DFT results

| compound | space group | case | theory | remark | highest zone-center phonon frequency [cm⁻¹] | measured |
|---|---|---|---|---|---|---|
| trigonal Mg2LuAs2 | P-3m1 | - | LDA | without LO-TO splitting | 294 | - |
| SrCuInSe3 | P21/m | - | r²SCAN | without LO-TO splitting | 201 | - |
| cubic MgAuSb | F-43m | under biaxial strain of +2% in the (001) plane | PET-OMAD-S (machine-learned potential) | without LO-TO splitting | 206 | - |
| cubic NaCdCl3 | Pm-3m | - | PBEsol | without LO-TO splitting | 266 | - |
| Co2InSnO6 | R3 | - | r2SCAN+U | without LO-TO splitting | 659 | - |
| orthorhombic Ti4PdAu | Cmmm | - | PBEsol | without LO-TO splitting | 308 | - |
| cubic RbRaF6 | Pm-3 | +2% axial strain along [001] at fixed cross-section | r²SCAN | without LO-TO splitting | 325 | - |
| rhombohedral BaHgO2 | R-3m | - | r²SCAN | without LO-TO splitting | 643 | - |
| tetragonal Ni2C | I4/mcm | - | PBEsol | without LO-TO splitting | 404 | - |
| tetragonal Al4AsS3 | I4/mmm | - | r²SCAN | without LO-TO splitting | 277 | - |
| albite (NaAlSi3O8) | - | - | r²SCAN | without LO-TO splitting | 1167 | - |
| MgV2O6 | C2/m | - | AM05 | without LO-TO splitting | 998 | highest zone-centre phonon 925 cm⁻¹ (powder, Raman) |
| rhombohedral Ga4AlN2P3 | R3m | - | PET-MAD-S 1.6 (machine-learned potential) | without LO-TO splitting | 710 | - |
| trigonal Se | - | - | r2SCAN+rVV10 | without LO-TO splitting | 231 | highest zone-centre phonon 237 cm⁻¹ (trigonal selenium, single crystal, A1, Raman) |
| NaCl | - | - | SCAN | without LO-TO splitting | 179 | NaCl (Fm-3m): highest zone-centre phonon 164 cm⁻¹ (film, far-infrared transmission) |
| rhombohedral Rb2YGaBr6 | R-3 | fixed Rb2ScGaBr6 cell | r²SCAN | without LO-TO splitting | 194 | - |